Simulation summary

- K2MgBeAs2 [Ibam]: DFT (r2SCAN) average volume per atom 23.9 Å³/atom
- Ga<sub>2</sub>CoLi [Fm-3m]: r²SCAN+rVV10 average volume per atom 12.2 Å³/atom
- TaIrAuNi [I-4m2]: DFT (PBEsol) average volume per atom 14.5 Å³/atom
- Ca3Pd6PtB2 [R-3m]: DFT (r2SCAN) average volume per atom 16.5 Å³/atom
- SrCuAgGeS3Se [P1], at 2 GPa: hybrid DFT (HSE06) (remark: doubtful: this method may have relaxed the cell to another structure than the given one) average volume per atom 21.6 Å³/atom
- AlGa<sub>8</sub>Mg<sub>6</sub> [R-3]: DFT (r2SCAN) average volume per atom 19.7 Å³/atom
- SnTi<sub>2</sub>Zr<sub>2</sub>Sb [I4mm]: DFT (r2SCAN) average volume per atom 20.7 Å³/atom
- RuHgAg<sub>2</sub>F<sub>8</sub> [P2/m]: DFT (r2SCAN) average volume per atom 15.5 Å³/atom
- Mg<sub>2</sub>YLa<sub>8</sub> [C2/m]: DFT (r2SCAN) average volume per atom 35.8 Å³/atom
- Zr2Cu2GeSiP2 [P-4m2]: DFT (r2SCAN) average volume per atom 15.4 Å³/atom
- NaB(OH)4 [P212121]: DFT (r2SCAN) average volume per atom 8.2 Å³/atom; vs measured: NaB(OH)4 (P21/c): volume 8.88 Å³/atom (diffraction)
- SnAl<sub>2</sub>La<sub>8</sub> [Immm]: DFT (r2SCAN) average volume per atom 31.9 Å³/atom
- Ta4ReWMnCr [Pm], 2 + 2 superlattice: DFT (r2SCAN) average volume per atom 15.5 Å³/atom
- Ga<sub>2</sub>AgAu<sub>2</sub>Y [P-3m1]: r²SCAN+D3(BJ)+SOC average volume per atom 18.5 Å³/atom
- C10H6F6N2O2 [P-1], at 2 GPa: HSE06+D3(BJ) average volume per atom 9.1 Å³/atom; vs measured: C10H6F6N2O2 (P-1) at ambient pressure: volume 10.64 Å³/atom (294 K, diffraction)
- Sn<sub>4</sub>PdRh<sub>2</sub> [R-3m]: DFT (r2SCAN) average volume per atom 20.4 Å³/atom